Simulation summary

D022 VNi3 in I4/mmm, +1.6% strain along the [001] axis, no transverse cell relaxation; MEAM (force field); frequency of the lowest Γ-point optical mode (negative values denote imaginary frequencies): 87.51 cm⁻¹
MgAg5Au4 in P-1; r²SCAN; unscreened plasma frequency: 7.51 eV; rms electron group velocity at EF: 12.0 ×10⁵ m/s; bulk resistivity × electron mean free path: 10.8 ×10⁻¹⁶ Ω m²; smallest principal plasma frequency: 7.09 eV; largest intraband plasma frequency: 7.86 eV; resistivity scaling figure of merit ρλ for the best axis: 9.95 ×10⁻¹⁶ Ω m²
thorium triselenide in P21/m; r2SCAN with spin–orbit coupling (remark: The undoped crystal's own electrons and holes change the coefficient by 10 μV/K or more up to 10¹⁸ per cm³ at 900 K, and the second set's often at heavier doping and lower temperature too. Those values hang on the gap, and on giving electrons and holes the same relaxation time. r2SCAN usually makes a gap too narrow. HSE06 gives these bands a gap of 2.04 eV); undoped electrical conductivity over relaxation time at 900 K: 0.0034 ×10¹⁸ per Ω m s
CuAu3Te2 in R-3m; r2SCAN+rVV10; ab-plane effective electron mass: 0.31 m0; electron effective mass along the c axis: 0.14 m0
Ba4TeSeS2 in P2/m, at 600 K; r2SCAN+rVV10; median mean free path of heat-carrying phonons: 18 nm; median vg of heat-carrying phonons: 1.8 km/s; median τ of heat-carrying phonons: 10 ps
indium monosulfide in Pnnm, under uniaxial strain of +3% in the [100] direction; TASK; computed energy band gap: 2.78 eV [lab value: unstrained InS (Pnnm): band gap = 1.9 eV (single crystal, 300 K, optical measurements)]
GeRuS in Pmn21; HSE06; computed energy band gap: 1.41 eV
L21 Ru2VGe; r2SCAN with spin–orbit coupling; net spin magnetization: 0.22 T
Y2HfRh2 in P4/mbm; r²SCAN; ρλ product along the least favorable axis: 25.8 ×10⁻¹⁶ Ω m²
Mn4InC2As in P-6m2; r²SCAN; PDOS(EF) of manganese 3d orbitals per eV per atom of Mn: 0.24; PDOS(EF) of indium 5s orbitals per eV per atom of In: 0.005; PDOS(EF) of indium 5p orbitals per eV per atom of In: 0.062; PDOS(EF) of carbon 2p orbitals per eV per atom of C: 0.028; PDOS(EF) of arsenic 4s orbitals per eV per atom of As: 0.024; PDOS(EF) of arsenic 4p orbitals per eV per atom of As: 0.097
magnesium chromate in Cmcm, substitutional Al on the Mg site (Al(Mg)); r2SCAN with HSE06 band edges (remark: further charges may be stable); zero-phonon line energy E_ZPL for capture of a hole by the defect with charge 0: 2.62 eV; reorganization energy for hole capture by the q = 0 defect: 0.76 eV; average phonon energy for hole capture in charge state 0: 92 meV; lower bound on the Huang–Rhys factor S for hole capture in charge state 0: 8.2; classical nonradiative hole-trapping barrier (defect charge 0 before capture): 1.15 eV; luminescence band maximum for radiative capture of a hole by the defect with charge 0: 1.87 eV
Ca4ZnO5 in I4; r2SCANh; enthalpy of formation: -2.84 eV atom⁻¹
TiVGa2 in P4/mmm; r²SCAN; Fermi-level density of states: 0.39 per eV per atom
Ag2Cu2O3 in Fddd, substitutional N on the O site (N(O)) (next to 4 Cu), site fraction 1/12; r²SCAN; electronic DOS in a window of about ±0.4 eV centered on the Fermi energy: 0.207 states/eV per atom; spin polarization near EF: -32.23 %; total magnetic moment per cell: 3 Bohr magnetons; maximum local spin moment: 0.560 Bohr magnetons
MgPd4Cu in C2/m; r²SCAN; volume-normalized absorption cross section of a small nanosphere in water (400–700 nm): 21 μm²/μm³; volume-normalized absorption cross section of a small nanosphere in water (700–1350 nm): 5.3 μm²/μm³
Cs4Cd2Se3S in Cm; HSE06; computed energy band gap: 2.93 eV